Simulation summary

Al3B2P5O20 (P1) was studied in r2SCAN, where its density equals 2.47 g/cm³, its energy above competing phases equals 17 meV/atom and its cohesive energy equals 5.92 eV/atom.

alpha-cristobalite SiO2 (P41212) was studied in PET-OMAD-S (machine-learned potential), where its volume equals 15 Å³/atom. Experiment gives it a volume of 14.27 Å³/atom (diffraction).

Within TASK, AlHfF7 (P21, #4) is found to have a calculated excess of the least direct gap over the band gap in TASK of 0.01 eV.

Within r2SCAN+D4, BiAl3O6 (P-3, #147) is found to have a formation energy of -2.8 eV/atom.

Li3Sc(BO3)2 (P312, #149) was studied in r2SCAN, where its density equals 2.65 g/cm³ and its cohesive energy equals 5.93 eV/atom.

Within r2SCANh, LuHfSbO6 (P2/c, #13) is found to have a calculated least direct gap of 4.37 eV, a calculated band gap with spin-orbit coupling of 4.35 eV, a density of 9.10 g/cm³ and an energy above competing phases of 49 meV/atom.

Within PBE+D3, rock-salt strontium sulphide (Fm-3m, #225) (+4.5% shear strain between [001] and [110]) is found to have a hole mass (harmonic mean over directions) of 0.560 m_e, an energy relative to the unstrained cell of 4.268 meV/atom and a shear stress of 1.116 GPa.

Within PBEsol, RhPtAl2 (P4/mmm) is found to have a calculated band gap of 0.0 eV.